Simulation summary

Gd2AlGe2 in C2/c, monoclinic; DFT (r2SCAN); shear modulus: 54.2 GPa; Young's modulus: 133 GPa; Poisson ratio: 0.23; density: 7.46 g/cm³; hydrostatic bulk modulus: 81.4 GPa; universal anisotropy index: 0.15
CsCuPaTe3 in Cmcm, orthorhombic; r2SCAN+rVV10 shifted to the HSE06 gap; refractive index at long wavelengths: 2.55; electronic permittivity: 6.50; refractive index at 589 nm: 2.73; birefringence at long wavelengths: 0.267; birefringence at 589 nm: 0.333; onset of direct absorption at 1 per μm: 1.89 eV
BaLa2In2O7 in P42/mnm, La on In's site; r2SCAN with HSE06 band edges; emission width at 300 K (electron capture at charge +1): 0.63 eV
Sr2PdGe3 in Fmmm, orthorhombic; DFT (r2SCAN); colour CIELAB (L*): 69; colour CIELAB (a*): 0.00; colour CIELAB (b*): -3; colour CIELAB (C*): 3
manganese metasilicate clinopyroxene; DFT (LDA) (remark: in its own antiferromagnetic order); net moment: 0.00 μB/atom
Zr4AuGaN2 in P-6m2, hexagonal; DFT (PBEsol); lowest optical phonon at the zone centre (negative if imaginary): 61.52 cm⁻¹; resistivity from phonons at 300 K (in the basal plane): 39.77 μΩ cm; resistivity from phonons at 300 K (along c): 115.2 μΩ cm; electron-phonon coupling constant λ: 0.547; electrons' mean free path at 300 K: 3.975 nm
rhombohedral trinickel diselenide(11-20) in R32, rhombohedral, top layer Ni, then 2 Ni; DFT (r2SCAN); work function: 4.38 eV
KGd(CO3)2 in C2/c, monoclinic; DFT (r2SCAN); Neel temperature: 0.45 K; mean field temperature: 0.96 K; Curie Weiss temperature: -1.2 K; magnon bandwidth: 0.078 meV; fastest magnon speed: 0.039 km/s; slowest magnon speed: 0.02 km/s
Sc4SbSe2S in P2/m, monoclinic; DFT (r2SCAN); elastic constant (C46): 23.0 GPa
TiAg in P4/mmm, tetragonal; RPA@PBEsol (remark: doubtful: it includes the strain energy of another functional's geometry); energy of formation: 0.10 eV/atom; vs measured: TiAg (P4/nmm): formation enthalpy = -3.199 kJ/mol (powder, direct synthesis calorimetry)
NaSnAsSe3 in P21/m, monoclinic; r2SCAN+rVV10; nearest neighbours (As–Se): 2.44 Å; nearest neighbours (Sn–Se): 2.77 Å; nearest neighbours (Na–Se): 2.91 Å
MoAs2 (molybdenum diarsenide) in Cmc21, orthorhombic, at 6 GPa; SCAN; density of states within about 0.2 eV of the Fermi level: 0.153 states/eV per atom
Sn2GePb7 in R3m, rhombohedral; WC; density of states within about 0.2 eV of the Fermi level: 0.229 states/eV per atom
Ca2TaIr3 in P63/mmc, hexagonal, Mössbauer hyperfine parameters of 193Ir; DFT (r2SCAN); isomer shift against Ir metal (Ir): 1.41 mm/s
CuMg2AlSe4 in I-42m, tetragonal, Mg-site Li (Li_Mg); hybrid DFT (HSE06); transition level above valence band (0/-1): 0.43 eV; transition level below conduction band (0/-1): 2.28 eV
Sr2CdAu in Amm2, orthorhombic, on the lattice of Sr2MgAu; MS-B86bl; density of states within about 0.2 eV of the Fermi level: 0.683 states/eV per atom; mean Fermi velocity: 4.407 10⁵ m/s
diamond cubic Si in Fd-3m, P on Si's site next to interstitial Si; DFT (r2SCAN) (remark: P_Si–Si_i(0) has rearranged away from the named sites; P_Si–Si_i(-1) has rearranged away from the named sites); transition level above valence band (0/-1): 0.47 eV
NaMnFe2(PO4)3 in C2/c, monoclinic; r2SCAN+U; energy of formation: -2.33 eV/atom
Ni8Sn in I4/mmm, tetragonal; DFT (PBEsol); density: 9.62 g/cm³; energy above competing phases: 40 meV/atom; states at Fermi level: 1.43 per eV per atom
Sr3CaMn2FeO10 in I4mm, tetragonal; hybrid DFT (HSE06); calculated gap of one spin: 1.91 eV
PdCu2Sn4 in R-3m, rhombohedral; DFT (r2SCAN) (remark: metallic, and in good metals electrons carry most of the heat); bulk over shear modulus: 2.74; longitudinal sound speed: 3.96 km/s; transverse sound speed: 1.96 km/s; mean sound speed: 2.20 km/s; Debye temperature: 240 K; minimum lattice thermal conductivity: 0.59 W/(m K)
AgGaTe2 in I-42d, at 0.5 GPa; MACE-MPA-0+D3(BJ) (machine-learned potential); volume: 29.9 Å³/atom; vs measured: AgGaTe2 (I-42d) at ambient pressure: volume = 29.51 Å³/atom (diffraction)
Ag4In3Al(SeO4)8(42-1) in C2/m, monoclinic; DFT (r2SCAN) (remark: perhaps lowered by a distortion); surface energy: 0.35 J/m2
MoMnP in P-62m, hexagonal; r2SCAN+SOC; orbital moments (spins along c, Mo): -0.002 μB; orbital moments (spins along [120], Mo): -0.009 μB
La2WO6 in P21/c, monoclinic; DFT (r2SCAN); elastic constant (C44): 50.6 GPa; elastic constant (C55): 33.5 GPa; elastic constant (C66): 45.6 GPa; elastic constant (C15): -5.6 GPa; elastic constant (C25): -3.8 GPa; elastic constant (C35): -0.8 GPa
sinoite (disilicon dinitride oxide), N-site S (S_N); r2SCAN with HSE06 band edges; unpaired electrons (charge +1): 0.00; unpaired electrons (charge -1): 0.00; unpaired electrons (charge -2): 1; unpaired electrons (charge -3): 0.00
TiCoRuGa in F-43m, cubic; DFT (r2SCAN); bulk over shear modulus: 1.86; longitudinal sound speed: 6.55 km/s; transverse sound speed: 3.66 km/s; mean sound speed: 4.08 km/s; Debye temperature: 517 K; minimum lattice thermal conductivity: 1.4 W/(m K)
AlVO4 (aluminum vanadate) in P63mc, hexagonal, conduction-band electrons; HSE06+SOC; Seebeck coefficient at 900 K (doping 1e+18 per cm³): -818 μV/K; Seebeck coefficient at 900 K (doping 1e+19 per cm³): -620 μV/K; Seebeck coefficient at 900 K (doping 1e+20 per cm³): -421 μV/K; Seebeck coefficient at 900 K (doping 1e+21 per cm³): -223 μV/K
Ca2AgAu in Pmc21; DFT (r2SCAN); electrons per atom (filled shells, Ag 4d): 9.9; band centre from the Fermi level (filled shells, Ag 4d): -5.20 eV; electrons per atom (filled shells, Au 5d): 9.9; band centre from the Fermi level (filled shells, Au 5d): -4.74 eV
YbRu2O6 in P-31m; DFT (r2SCAN); mean electron mass: 5.10 m_e
Cs2Ag2ZrS4 in C222, orthorhombic; r2SCAN+rVV10; field gradient Vzz (Cs): -3.45 ×10²¹ V/m²; field gradient's asymmetry (Cs): 0.65; quadrupole coupling size (Cs): 0.286 MHz; highest NQR line (Cs): 0.059 MHz; field gradient Vzz (Zr): 0.36 ×10²¹ V/m²; field gradient's asymmetry (Zr): 0.50
NaLi3TiSe4 in P-43m, cubic; r2SCAN+rVV10; mean electron mass: 2.50 m_e